First-principles data

Within r²SCAN, MnAu₁₂Zn₃ (space group P-6m2) is found to have a DOS at E_F of 0.28 per eV per atom.
PdRh2Se4 (space group Fd-3m) was studied in GGA-PBEsol, where its incompressibility equals 116 GPa.
Within r²SCAN, RbDy(SeO₄)₂ (space group P-3) is found to have a closest Se–O contact distance of 1.61 angstrom, a closest Dy–O contact distance of 2.24 angstrom and a closest Rb–O contact distance of 3.19 angstrom.
Within r2SCAN shifted to the HSE06 gap, KRhP₄O₁₂ (space group C2/m) is found to have a threshold energy for direct absorption of 1 per micrometer of 4.11 eV, a calculated optical absorption onset relative to E_g of 0.06 eV, a threshold energy for direct absorption of 10 per micrometer of 6.13 eV, an α_direct at λ = 589 nm of 0.00 per μm and a theoretical maximum power conversion efficiency of a 0.5 μm thick solar cell from direct absorption of 0.0 %.
Dilute carbon incorporated on the nitrogen sublattice (CN) in HfTiN₂ (space group P4/mmm) was studied in r²SCAN, where its solution energy E_sol at solute saturation equals 0.01 eV and its volume change ΔV equals 1.5 Å³ per solute atom.
In experiments on CaWO4 (I41/a), c = 11.372 Å (single crystal, single-crystal X-ray diffraction). CaWO4 (space group I41/a) was studied in GGA-PBEsol, where its lattice constant c equals 11.247 angstrom.
Within r²SCAN, KBa₂AcO₄ (space group P2/m) is found to have a closest Ac–O contact distance of 2.53 angstrom, a closest Ba–O contact distance of 2.67 angstrom and a closest K–O contact distance of 2.72 angstrom.
Y₃NiAlO₇ (space group P6₃) was studied in r2SCAN+U (remark: the magnetic order is undecided), where its largest local moment equals 1.62 Bohr magnetons, its magnetisation μ_0M equals 0.16 T and its energy by which FM order is favored over the best competing order equals 0.0 meV per magnetic atom.
Within r²SCAN, 119Sn Mössbauer spectroscopy of SnNb₃Se₆ (space group P6₃22) is found to have a chemical isomer shift of tin relative to SnO₂ or CaSnO₃ of 3.74 mm/s, a quadrupole splitting (QS) at the Sn site of -0.01 mm/s, an electric field gradient (EFG) V_zz at tin nuclei of 0.073 ×10²¹ V/m² and a (V_xx − V_yy)/V_zz at the Sn site of 0.00.
As measured, FePt (P4/mmm) has a volume of 13.70 Å³/atom (diffraction). Within r²SCAN, fct FePt is found to have a V/N of 14 Å³/atom.
Within r2SCAN+rVV10, Cs₂PdI₂Cl₂ (space group Cmmm) is found to have a formation energy relative to the convex hull of 44 meV atom⁻¹, an energy of cohesion of 3.06 eV/atom, a crystallographic density D_x of 4.17 g/cm³ and a DFT+SOC formation energy of -1.404 eV/atom.
Within r2SCAN shifted to the HSE06 gap, Na₃Bi₂PuS₆ (space group C2/m) is found to have a n(589 nm, E ⊥ ab) of 2.39, a 589 nm refractive index along an indicatrix axis inclined at 37° to b of 2.58 and a refractive index for 589 nm light polarised at an angle of 37° to the a-axis of 2.59.